DFT results

CHGNet 0.3.0 (machine-learned potential) predicts that IrRu (P4/mmm, #123) has a V/N of 14 Å^3/atom.
VASP (PBEsol) predicts that 1000 °C-grown GaP + 45% GaAs alloy (anion share 0.55, Zn dopant at 10^17 atoms/cm³) has a log10 of the free hole concentration p in cm⁻³ of 16.98, a log10 of the number of compensating elementary charges per cm³ of 14.71, a base-10 logarithm of the equilibrium solubility in cm⁻³ of 20.72 and a chemical potential excess over saturation of -1.40 eV.
DFT-r2SCAN gives UAl2O6 (C2/m, #12) (temperature: 300) a κL along the highest-κ direction at 300 K (r2SCAN, BTE) of 19.78 W m⁻¹ K⁻¹, a smallest eigenvalue of the κL tensor at 300 K (r2SCAN-BTE) of 9.84 W m⁻¹ K⁻¹, a ratio of largest to smallest principal lattice thermal conductivity at 300 K from the phonon Boltzmann equation at the r²SCAN level of 2.01, an average LTC at 300 K excluding isotope scattering, from r2SCAN Boltzmann transport calculations of 14.71 W m⁻¹ K⁻¹, an average frequency-normalised phonon linewidth at 300 K (Boltzmann transport, r2SCAN) of 1.5 % and a relative coherence contribution to the lattice thermal conductivity at 300 K (BTE, r2SCAN) of 3 %.
DFT-HSE06 gives CuHS (Pnma, #62) a calculated minimum direct band gap of 1.96 eV.
r2SCAN, for the best-conducting or the mean polarisation predicts that RhHf (Pm-3m, #221) (remark: above a zero of ε1 at 2.21 eV that is too damped to count) has a lowest plasmon energy for the most conductive or the average polarisation of 12.24 eV.
DFT-PBEsol gives L10 CuAu (+0.5% biaxial strain in the (001) plane) a V/N of 14 Å^3/atom. When unstrained CuAu (P4/mmm) is measured, the volume is 14.39 Å³/atom (diffraction).
DFT-r2SCAN gives FeCu2SiS4 (P-4m2, #115) a site magnetic moment (max.) of 3.36 μ_B, a saturation magnetization of 0.00 T, an abs(P(EF)) of 0.0 % and an energy of the lowest non-ferromagnetic order relative to the ferromagnetic state of -252 meV per magnetic atom. When FeCu2SiS4 (Pmn21) is measured, the ordered moment is 2.9 μB (for Fe, give or take 0.1, at 2 K, by neutron diffraction, on a powder).
DFT-PBE gives CuRu2Ti (P4/mmm, #123) an electronic density of states near the Fermi level (within about 0.2 eV) of 1.164 states/eV per atom and a mean magnitude of the group velocity on the Fermi surface of 2.732 10⁵ m/s.